Computed values

Q: What does a hybrid's calculation of manganese's light (HSE06 ΔSCF on r2SCAN+U's structure, scaled to measurement) give for Pb₃ZnGe₃Si₂O₁₄ [P321]?
A: The photon energy of Mn(II) emission is 1.51 eV.